Within r2SCAN+rVV10, harmonic, palladium(II) bromide (PdBr₂) (space group R-3m) is found to have an ω_upper/ω_lower of the lowest phonon gap (r2SCAN, 1 if none) of 1.09, a DFT-r2SCAN zero point energy of 22.9 meV per atom, a r2SCAN vibrational entropy at 298 K of 120.9 J/(mol K) and a r²SCAN-calculated harmonic lattice heat capacity C_v at 298 K of 72.3 J/(mol K). As measured, PdBr2 (P21/c) has a standard entropy of 125 J/(mol K) (298 K, transpiration).

Within PBEsol, harmonic, RbZn₄P₃ (space group P4/mmm) is found to have a PBEsol vibrational entropy S_vib at 298 K of 292.0 J/(mol K), a lowest phonon frequency at cell-doubling q-points (PBEsol, negative if imaginary) of 24 cm^-1, a PBEsol maximum zone-center phonon frequency without the nonanalytic term of 316 cm^-1, a PBEsol mean phonon frequency ⟨ω⟩ of 162 cm^-1, an E_ZPE from PBEsol phonons of 30.1 meV per atom and a ratio of upper to lower edge frequency of the lowest phonon band gap (PBEsol, 1 if no gap) of 1.

MoSi2-type Hf₂Cu was studied in PBEsol, where its softest optical mode frequency at q = 0 (negative if unstable) equals 125.9 cm^-1, its α_V/3 (300 K) equals 8.493 10⁻⁶/K, its mean Gruneisen parameter ⟨γ⟩ (300 K) equals 1.473, its constant-pressure heat capacity (Cp) at 300 K equals 74.64 J/(mol K) and its S(298.15 K) equals 123.30 J/(mol K).

In2PSb (space group P-4m2) was studied in PBEsol, where its softest optical mode frequency at q = 0 (negative if unstable) equals 43.39 cm^-1, its α_V/3 (300 K) equals 5.042 10⁻⁶/K, its mean Gruneisen parameter ⟨γ⟩ (300 K) equals 0.604, its constant-pressure heat capacity (Cp) at 300 K equals 94.40 J/(mol K) and its S(298.15 K) equals 155.08 J/(mol K).

Zn₄Te₃S (space group P-43m) was studied in PBEsol, where its α_V/3 (300 K) equals 8.200 10⁻⁶/K, its mean Gruneisen parameter ⟨γ⟩ (300 K) equals 0.890, its constant-pressure heat capacity (Cp) at 300 K equals 191.28 J/(mol K) and its S(298.15 K) equals 306.56 J/(mol K).

Within self-consistent phonons (a learned potential corrected by PBEsol, on DFT's structure as the potential relaxed it when warm), Pb2(BO3)Br (space group P321) is found to have an onset temperature of dynamic stability by SCPH using a PBEsol-corrected machine-learning potential of 0.0 K, a static SCPH frequency of the lowest cell-doubling mode at 300 K with a PBEsol-corrected potential of 22 cm^-1, a lowest static ω_opt(Γ) (SCPH, 300 K, PBEsol-corrected potential) of 58 cm^-1, a static frequency of the lowest zone-centre optic mode, provided it is polar, at 300 K from SCPH using a potential corrected to PBEsol of 58 cm^-1, a static frequency of the softest superlattice mode at 300 K from SCPH using an interatomic potential corrected to PBEsol of 22 cm^-1 and a lattice vibrational contribution to the entropy at 300 K within SCPH on a PBEsol-corrected potential of 217.7 J/(mol K).

KTlO₂ (space group R-3m) was studied in PET-OMAD-S (machine-learned potential), where its softest optical mode frequency at q = 0 (negative if unstable) equals 101.2 cm^-1, its α_V/3 (300 K) equals 17.54 10⁻⁶/K, its in-plane (⊥ c) coefficient of linear thermal expansion at 300 K equals 12.93 10⁻⁶/K, its α_c at 300 K equals 26.76 10⁻⁶/K, its mean Gruneisen parameter ⟨γ⟩ (300 K) equals 1.705 and its constant-pressure heat capacity (Cp) at 300 K equals 91.64 J/(mol K).

ThMnSbN (space group P4/nmm) was studied in r2SCAN+rVV10, quasi-harmonic to first order, at constant pressure, where its r2SCAN isobaric heat capacity at 300 K equals 90.0 J/(mol K).

Sr2N (space group R-3m) was studied in PBEsol, where its softest optical mode frequency at q = 0 (negative if unstable) equals 101.4 cm^-1, its α_V/3 (300 K) equals 11.93 10⁻⁶/K, its mean Gruneisen parameter ⟨γ⟩ (300 K) equals 0.688, its constant-pressure heat capacity (Cp) at 300 K equals 70.47 J/(mol K) and its S(298.15 K) equals 100.38 J/(mol K).

Within PET-OMAD-S (machine-learned potential), Ru2Al3 (space group I4/mmm) is found to have a softest optical mode frequency at q = 0 (negative if unstable) of 143.1 cm^-1, an α_V/3 (300 K) of 8.827 10⁻⁶/K, a mean Gruneisen parameter ⟨γ⟩ (300 K) of 1.748, a constant-pressure heat capacity (Cp) at 300 K of 110.70 J/(mol K) and a S(298.15 K) of 116.40 J/(mol K).

rhodium (Rh) (under 10 GPa pressure) was studied in PBEsol, where its α_V/3 (300 K) equals 6.343 10⁻⁶/K, its mean Gruneisen parameter ⟨γ⟩ (300 K) equals 2.175, its constant-pressure heat capacity (Cp) at 300 K equals 24.32 J/(mol K) and its S(298.15 K) equals 29.14 J/(mol K). As measured, Rh (Fm-3m) at ambient pressure has a linear thermal expansion coefficient of 8.1 10⁻⁶/K (293 to 323 K), a heat capacity of 24.98 J/(mol K) (298 K) and a standard entropy of 31.5 J/(mol K) (298 K). As measured, Rh (fcc, Fm-3m) at ambient pressure has a Grüneisen parameter of 2.3 (293 K).

MnNi3Be4 (space group I4/mmm) (element: Be) was studied in PBEsol, harmonic, where its ratio of upper to lower edge frequency of the lowest phonon band gap (PBEsol, 1 if no gap) equals 1.66, its E_ZPE from PBEsol phonons equals 65.2 meV per atom, its PBEsol vibrational entropy S_vib at 298 K equals 144.8 J/(mol K), its average Be vibrational frequency (PBEsol) equals 482 cm^-1, its Be-sublattice mean force constant with the PBEsol functional equals 128 N/m and its 1D u_rms (Be, 0 K, PBEsol) equals 0.0652 angstrom.

KNa₂B₃O₆ (space group C2/c) (element: Na) was studied in a learned potential, harmonic, on a structure that the potential relaxed and DFT didn't, where its edge ratio ν_high/ν_low of the lowest-lying vibrational band gap predicted by an ML potential (1 for a gapless spectrum) equals 1.27, its zero-point vibrational energy (ZPVE) from a machine-learning interatomic potential equals 97.4 meV per atom, its vibrational entropy at 298 K from a machine-learning potential equals 232 J/(mol K) and its Na phonon band center (MLIP) equals 157 cm^-1.

Within a learned potential, quasi-harmonic to first order, at constant pressure, on a structure that the potential relaxed and DFT didn't, Mg2Ir5ZnB2 (space group P4/mbm) is found to have a constant-pressure heat capacity at 300 K from a machine-learning potential of 220 J/(mol K).

Within PBEsol, quasi-harmonic to first order, at constant pressure, CsPaO₃ (space group Pm-3m) is found to have a constant-pressure heat capacity at 300 K calculated with PBEsol of 111.5 J/(mol K).

Within PBEsol, harmonic, BaCuSb (space group P6₃/mmc) is found to have a PBEsol vibrational entropy S_vib at 298 K of 133.2 J/(mol K), a lowest phonon frequency at cell-doubling q-points (PBEsol, negative if imaginary) of 37 cm^-1, a PBEsol maximum zone-center phonon frequency without the nonanalytic term of 173 cm^-1, a PBEsol mean phonon frequency ⟨ω⟩ of 104 cm^-1, an E_ZPE from PBEsol phonons of 19.3 meV per atom and a ratio of upper to lower edge frequency of the lowest phonon band gap (PBEsol, 1 if no gap) of 1.

zinc orthovanadate (Zn₃V₂O₈) (space group Cmce) was studied in r2SCAN, quasi-harmonic to first order, at constant pressure, with the electrons' part, if any, where its r2SCAN isobaric heat capacity at 300 K equals 250 J/(mol K).

Within PBEsol, harmonic, at constant volume, CsHoCdTe₃ (space group Cmcm) (element: Cs) is found to have a constant-volume heat capacity at 298 K (PBEsol, harmonic approximation) of 147.0 J/(mol K).

Within PBEsol, fluorite-type mercuric fluoride (HgF2) is found to have a softest optical mode frequency at q = 0 (negative if unstable) of 186.8 cm^-1, a constant-pressure heat capacity (Cp) at 300 K of 74.04 J/(mol K) and a S(298.15 K) of 103.53 J/(mol K).

Within r2SCAN, harmonic, RbRh₂P₂ (space group I4/mmm) (element: Rh) is found to have an ω_upper/ω_lower of the lowest phonon gap (r2SCAN, 1 if none) of 1.33, a DFT-r2SCAN zero point energy of 38.8 meV per atom, a r2SCAN vibrational entropy at 298 K of 153.5 J/(mol K), a Rh phonon band center from r2SCAN of 183 cm^-1, a ⟨F⟩_Rh (r²SCAN) of 250 N/m and a r2SCAN rms vibrational amplitude of Rh per Cartesian direction at 0 K of 0.0348 angstrom.

ThAu2Si2 (space group I4/mmm) (element: Au) was studied in PBEsol, harmonic, at constant volume, where its constant-volume heat capacity at 298 K (PBEsol, harmonic approximation) equals 116.0 J/(mol K).

Within PBEsol, silicon (Si) is found to have an α_V/3 (300 K) of 2.252 10⁻⁶/K, a mean Gruneisen parameter ⟨γ⟩ (300 K) of 0.384, a constant-pressure heat capacity (Cp) at 300 K of 19.98 J/(mol K) and a S(298.15 K) of 19.67 J/(mol K). In the lab, it shows a linear thermal expansion coefficient of 2.7 10⁻⁶/K (293 to 473 K), a Grüneisen parameter of 0.44 (298 K, heat capacity taken from Debye model, expansion and bulk modulus), a heat capacity of 20 J/(mol K) (300 K) and a standard entropy of 18.7 J/(mol K) (298.2 K, heat capacity integration).

K2PoF6 (space group P-31m) was studied in harmonic phonons in HSE06 (as a correction to r2SCAN's), where its high-to-low edge ratio of the lowest-lying vibrational band gap with the HSE06 hybrid functional (1 for a gapless spectrum) equals 1.47, its zero-point vibrational energy calculated with HSE06 equals 34.6 meV per atom, its HSE06 vibrational entropy S_vib at 298 K equals 315.9 J/(mol K) and its HSE06 harmonic constant-volume heat capacity C_V at 298 K equals 205.2 J/(mol K).

Within a learned potential, quasi-harmonic to first order, at constant pressure, on a structure that the potential relaxed and DFT didn't, Ho2AlSn2 (space group P4/mbm) is found to have a constant-pressure heat capacity at 300 K from a machine-learning potential of 125.0 J/(mol K).